## GeMg4O5 in I4/mmm, tetragonal, at p = 20 GPa
mBJ results
reflectance R at λ = 589 nm: 12.31 %
refractive index at 193 nm: 1.600
k (193 nm): 0.322

## C7H9NO2S in P1, at 2 GPa
r2SCAN+D3(BJ) results
remark: doubtful: the cell isn't fully relaxed
V/N: 8.5 Å³ per atom
experiment: C7H9NO2S (P1) at ambient pressure: volume 10.14 Å³/atom (295 K, diffraction)

## AuLaPtSi2 in P4/nmm, tetragonal
DFT-r2SCAN results
N_5d(E_F) of La in states/(eV·La atom): 0.42
N_4f(E_F) of La in states/(eV·La atom): 0.083
N_5d(E_F) of Pt in states/(eV·Pt atom): 0.13
N_5d(E_F) of Au in states/(eV·Au atom): 0.090
N_3p(E_F) of Si in states/(eV·Si atom): 0.26

## Zr2In in C2/m
PET-MAD-S 1.6 (machine-learned potential) results
ΔE_f: -0.30 eV/atom

## AsIn4P3 in Amm2, orthorhombic, Ge at the P position, Wyckoff position 2b at (0.5, 0, 0.37)
r2SCAN+rVV10 with HSE06 band edges results
trap level E_t − E_v (-/0): 0.14 eV
trap depth E_c − E_t (-/0): 0.96 eV

## Li2Pb2Se3 in C2/m, monoclinic
TM results
remark: doubtful: the cell isn't fully relaxed
calculated bandgap energy: 0.54 eV

## Bi25GaO39 in P1, triclinic, Ni at the Ga position
r2SCAN with HSE06 band edges results
emission linewidth at 300 K for hole capture by the -1 charge state: 0.57 eV

## I2La2P in P-3m1, trigonal
r2SCAN+rVV10 results
lightness (L*): 49
CIE a*: -3
b* value: -8
C*: 8